CdZn4S5 (I-4) by G0W0 with the Wannier-Mott model (from r2SCAN) (remark: with the binding by the Wannier-Mott model) -> theoretical optical gap E_opt from G_0W_0 plus the Bethe-Salpeter equation 3.27 eV, lowest direct excitonic transition energy from G₀W₀ and the Bethe–Salpeter equation 3.27 eV [measured: CdZn4S5 (alloy, F-43m): band gap 3.25 eV (film, 190 nm, optical absorption)]